We ran r²SCAN on ZnAg2La8 (space group C2/m, monoclinic) and found that its average volume per atom is 31.6 Å³ per atom.

As measured, unstrained Cu2ZnGeS4 (I-4) has a refractive index of 2.65 (at 886 nm, variable-angle spectroscopic ellipsometry). When stannite Cu2ZnGeS4 (space group I-42m) (+4.5% shear strain between [001] and [100]) is calculated with PBEsol, the strong-absorption edge at α = 10 × 10⁴ cm⁻¹ is 1.498 eV, the reflectance R at λ = 589 nm is 26.77 %, the real part of the complex refractive index at 589 nm is 2.966, the optical extinction coefficient at a wavelength of 589 nm is 0.685, the real part of the complex refractive index at 193 nm is 2.402 and the optical extinction coefficient at a wavelength of 193 nm is 1.926.

We ran r²SCAN on the 119Sn Mössbauer effect in SnAlNb4C2 (space group P-6m2, hexagonal) and found that its Sn isomer shift relative to CaSnO3 or SnO2 is 1.92 mm/s, its quadrupolar splitting for Sn is 2.13 mm/s, its principal EFG component V_zz at the Sn site is -25.7 ×10²¹ V/m² and its electric field gradient asymmetry η at the tin nucleus is 0.00.

When ZnPtMg4Ge2 (space group P-6m2, hexagonal) is calculated with PBEsol, the average volume per atom is 18.2 Å³ per atom.